We ran DFT (PBEsol) on KAgH3 (I4/mmm) and found that its volume per atom is 12.7 Å3/atom. We ran DFT-LDA on Ag1 Cu1 Zn4 (C2/m, no. 12) and found that its volume per atom is 12.9 Å3/atom. We ran r2SCAN+SOC on InAl3N2As2 (P3m1) and found that its volume per atom is 17.4 Å3/atom. When CaOsO3 (Pnma) is calculated with r2SCAN meta-GGA, the volume per atom is 11.5 Å3/atom. When Y1 Zn4 (I4/mmm, no. 139) is calculated with r2SCAN meta-GGA, the volume per atom is 17.2 Å3/atom. Experimentally, B2 Re1 (P63/mmc) has a volume of 9.08 Å³/atom (diffraction). When B2 Re1 (R-3m, no. 166) is calculated with r2SCAN meta-GGA, the volume per atom is 9.1 Å3/atom. When SiC (R3m) at ambient pressure is measured, the volume is 10.33 Å³/atom (diffraction). We ran rev-vdW-DF2 on SiC (P-6m2) (at 4 GPa) and found that its volume per atom is 12.5 Å3/atom. We ran r2SCAN+rVV10 on Cl8 Mg3 Sn1 (R-3m, no. 166) and found that its volume per atom is 24.2 Å3/atom. We ran r2SCAN meta-GGA on C5 Mo6 (P6_3/mmc, no. 194) and found that its volume per atom is 10.9 Å3/atom. We ran r2SCAN+rVV10 on Au1 Pt1 (R-3m, no. 166) and found that its volume per atom is 16.1 Å3/atom. When Al1 Ga1 N1 P1 (R3m, no. 160) (biaxially strained by +1% in the (0001) plane) is calculated with DFT (PBEsol), the volume per atom is 15.7 Å3/atom. When Ba3 F32 La8 Sr1 (Cm, no. 8) (NSP calculation) is calculated with PBE0, the volume per atom is 16.1 Å3/atom.